Simulation summary

Q: What does DD-r2SCANH with spin-orbit coupling give for Cu2GaBSe4 [I-4]?
A: The calculated bandgap is 2.07 eV.

Task: estimate the HSE06 result for Ca3U2PuN6 [C2/m].
Answer: calculated bandgap 0.00 eV

Task: estimate the r²SCAN result for TiV2Au [P42/mmc].
Answer: calculated bandgap 0.00 eV

Q: What does HSE06 give for BaSc$_{2}$HfO$_{6}$ [R3]?
A: The calculated bandgap is 5.98 eV.

Q: What does PBEsol+DMFT give for B20 CrGe [P213] (+0.75% uniaxial strain along [111])?
A: The calculated bandgap is 0.00 eV.

Q: What does HSE06 give for Rb$_{2}$MnTeO$_{6}$ [P$\bar{3}$1c]?
A: The calculated bandgap is 3.87 eV.

Task: estimate the r2SCAN+rVV10 result for PmPuBr5 [P21/m] (remark: 4f levels left out).
Answer: calculated bandgap 0.13 eV

Task: estimate the HSE06 result for a random alloy of VSbO5 [C2/c].
Answer: calculated bandgap 2.79 eV

Q: What does HSE06 give for Na$_{2}$UO$_{4}$ [P4/mmm]?
A: The calculated bandgap is 3.82 eV.

Task: estimate the HSE06 result for Na$_{2}$WS$_{4}$ [I$\bar{4}$2m].
Answer: calculated bandgap 2.05 eV

Task: estimate the HSE06 result for Ag$_{2}$AlInSe$_{4}$ [P2$_{1}$] (SL with (m, n) = (2, 2)) (remark: doubtful).
Answer: calculated bandgap 0.27 eV

Q: What does r²SCAN give for IrNiO$_{4}$ [P2/c] (remark: doubtful)?
A: The calculated bandgap is 0.00 eV.

Task: estimate the sX-LDA result for AgTlI$_{2}$ (100) [I4/mcm] (4.1 Å thin film).
Answer: calculated bandgap 2.67 eV

Q: What does HSE06 give for Y(HSO4)3·H2O [P-1]?
A: The calculated bandgap is 7.75 eV.

Task: estimate the HSE06 result for Be2CoF6 [C2/c].
Answer: calculated bandgap 5.31 eV

When LaCrO3 (Pnma) is measured, the band gap is 3.21 eV (powder).
Task: estimate the HSE06 result for LaCrO3 [Pnma, orthorhombic].
Answer: calculated bandgap 4.41 eV

In experiments on BaMgBiF (P4/nmm), the band gap is 0.9 eV (LaOAgS-type (1111) tetragonal, powder, diffuse reflectance).
Task: estimate the an optimally tuned hybrid with spin-orbit coupling result for BaMgBiF [P4/nmm].
Answer: calculated bandgap 1.17 eV

Experiment gives CdS (F-43m) a band gap of 2.42 eV (sphalerite, 298 K).
Q: What does r²SCAN give for zinc-blende CdS [F$\bar{4}$3m]?
A: The calculated bandgap is 1.54 eV.

Experimentally, La4Sb3 (I-43d) has a band gap of 0 eV (anti-Th3P4 type, a metal, no gap).
Q: What does HSE06 give for anti-Th3P4-type La$_{4}$Sb$_{3}$?
A: The calculated bandgap is 0.00 eV.

Task: estimate the HSE06 result for PbGeTe$_{2}$ [R3m].
Answer: calculated bandgap 0.97 eV

Measurements on AgGaGeSe4 (tetragonal) find a band gap of 2.27 eV.
Q: What does HSE06 give for AgGaGeSe$_{4}$ [I$\bar{4}$]?
A: The calculated bandgap is 2.22 eV.

Q: What does WC give for VRu$_{2}$Si [Fm$\bar{3}$m] (at 7.5 GPa) (remark: not the ground state)?
A: The calculated bandgap is 0.00 eV.

Measurements on Bi0.5Na0.5TiO3 (rhombohedral perovskite, R3c) find a band gap of 3.3 eV.
Task: estimate the HSE06 result for NaTi$_{2}$BiO$_{6}$ [R3].
Answer: calculated bandgap 4.16 eV

Q: What does HSE06 give for YCuO$_{3}$ [R$\bar{3}$c] (+1.6% biaxial (0001) strain at constant perpendicular cell length)?
A: The calculated bandgap is 0.00 eV.

Q: What does HSE06 give for FrAgCuPo$_{2}$ [I$\bar{4}$m2]?
A: The calculated bandgap is 0.00 eV.

Task: estimate the HSE06 result for LiBa3US6 [R-3c].
Answer: calculated bandgap 2.70 eV

Q: What does LDA give for PdGa$_{2}$F$_{8}$ [C2/m] (at 2 GPa)?
A: The calculated bandgap is 0.24 eV.

Q: What does HSE06 give for Rb$_{3}$PmHo$_{2}$Se$_{6}$ [C2/m] (remark: 4f levels left out)?
A: The calculated bandgap is 2.69 eV.

Task: estimate the r²SCAN result for orthorhombic BeSiN$_{2}$.
Answer: calculated bandgap 5.80 eV

Q: What does HSE06 give for CsRbCuF6 [C2]?
A: The calculated bandgap is 2.02 eV.

Task: estimate the PBEsol+DMFT result for V2MoTe6 [C2/m] (-2.25% uniaxial strain along [010]).
Answer: calculated bandgap 0.00 eV

Task: estimate the r²SCAN result for Ba$_{2}$SrFeN$_{3}$ [P$\bar{3}$].
Answer: calculated bandgap 0.18 eV